First-principles data

Crystal  Symmetry  Functional  Result  experimental value
Ga2GeBi  I-42d  r2SCAN+rVV10  energy above hull 72 meV/atom; cohesive energy 3.10 eV/atom; states at Fermi level 0.52 per eV per atom; unenhanced Sommerfeld coefficient 4.88 mJ/(mol K²); density 6.53 g/cm³; formation energy with spin-orbit coupling 0.073 eV/atom  -
TiCo2CuAl2  Amm2  PBEsol+DMFT  electronic heat capacity coefficient γ 8.442 mJ/(mol K²)  -
CrSbTe  P2_13  r2SCAN  isochoric heat capacity (50 K) 26.1 J/(mol K); isochoric heat capacity (100 K) 51.9 J/(mol K); isochoric heat capacity (200 K) 67.5 J/(mol K); isochoric heat capacity (298 K) 71.4 J/(mol K); isochoric heat capacity (600 K) 73.8 J/(mol K); isochoric heat capacity (1000 K) 74.4 J/(mol K)  -
magnesium metasilicate (MgSiO3)  R32  r2SCAN  lowest optical phonon at the zone centre (negative if imaginary) 235.7 cm⁻¹; mean linear thermal expansion coefficient at 300 K 6.088 10⁻⁶/K; thermal expansion coefficient across the c axis at 300 K 6.531 10⁻⁶/K; thermal expansion coefficient along the c axis at 300 K 5.202 10⁻⁶/K; mean Grüneisen parameter at 300 K 1.384; heat capacity at constant pressure at 300 K 78.95 J/(mol K)  MgSiO3 (Pbca): linear thermal expansion coefficient 9.6 10⁻⁶/K (along c, 293 K, diffraction); MgSiO3 (clinoenstatite): linear thermal expansion coefficient 8.2 10⁻⁶/K (mean coefficient); MgSiO3 (orthoenstatite, Pbca): heat capacity 82.2 J/(mol K) (298 K, from fit to calorimetric data, calorimetry); MgSiO3 (orthorhombic): Grüneisen parameter 0.926 (298 K, from measured expansion, bulk modulus and heat capacity); MgSiO3 (phase not stated): linear thermal expansion coefficient 7.8 10⁻⁶/K (ceramic)